Q: What unit cell volume has been measured for RuSi (FeSi type, P213, Z = 4)?
A: 104 Å³, or 13.00 Å³ per atom.

Q: What unit cell volume has been measured for VCo2Si (Fm-3m, Z = 4)?
A: 181.2 Å³, or 11.33 Å³ per atom.

Q: What unit cell volume has been measured for TlSb3S5 (P21/c, 36 atoms per cell, diffraction)?
A: 921.2 Å³, or 25.59 Å³ per atom.

Task: give the experimental result for Ti6Si2B (P-62m, Z = 1, polycrystal, 295 K, X-ray diffraction).
Answer: unit cell volume 133.7 Å³, or 14.86 Å³ per atom

Task: give the experimental result for HoZn2 (Imma, 12 atoms per cell, diffraction).
Answer: unit cell volume 239.7 Å³, or 19.97 Å³ per atom

Task: give the experimental result for Mo4O11 (Pnma, 60 atoms per cell, diffraction).
Answer: unit cell volume 902.4 Å³, or 15.04 Å³ per atom

Task: give the experimental result for Cr23C6 (Fm-3m, 116 atoms per cell, diffraction).
Answer: unit cell volume 1208 Å³, or 10.41 Å³ per atom

Q: What unit cell volume has been measured for SiO2 (α-cristobalite, P41212, Z = 4, 296 K)?
A: 171.2 Å³, or 14.27 Å³ per atom.

Task: give the experimental result for BaTi6O13 (P-1, Z = 2, diffraction).
Answer: unit cell volume 457.5 Å³, or 11.44 Å³ per atom

Q: What unit cell volume has been measured for Cs2NaLuCl6 (elpasolite (cubic K2NaAlF6 type), Fm-3m, Z = 4, powder X-ray diffraction)?
A: 1210 Å³, or 30.24 Å³ per atom.

Q: What unit cell volume has been measured for ScSb (Fm-3m, 8 atoms per cell, diffraction)?
A: 199 Å³, or 24.87 Å³ per atom.

Q: What unit cell volume has been measured for NiCo2O4 (spinel, Fd-3m, Z = 8)?
A: 531 Å³, or 9.48 Å³ per atom.

Task: give the experimental result for HgAl2S4 (defect chalcopyrite, I-4, 14 atoms per cell, 298 K).
Answer: unit cell volume 305.2 Å³, or 21.80 Å³ per atom

Q: What unit cell volume has been measured for TiCo2Si (Fm-3m, Z = 4, polycrystal, 295 K, X-ray diffraction)?
A: 189.8 Å³, or 11.86 Å³ per atom.

Task: give the experimental result for Sr2P2O7 (Pna21, 44 atoms per cell, diffraction).
Answer: unit cell volume 634.4 Å³, or 14.42 Å³ per atom

Q: What unit cell volume has been measured for Ag9In4 (Al4Cu9 type, P-43m, Z = 4)?
A: 976.8 Å³, or 18.78 Å³ per atom.